## Ti5Si (titanium silicide) in R32
PBEsol+DMFT results
electronic heat capacity coefficient γ: 14.010 mJ/(mol K²)

## Ni3In in Pm-3m, +2.4% uniaxial strain along [001], other dimensions held
PBEsol+DMFT results
electronic heat capacity coefficient γ: 28.148 mJ/(mol K²)
measured: Ni3In (P63/mmc): Sommerfeld coefficient = 51.6 mJ/(mol K²) (with the phonons' share taken from Ni₃Sn, at a low temperature, from the heat capacity, on a sintered polycrystal)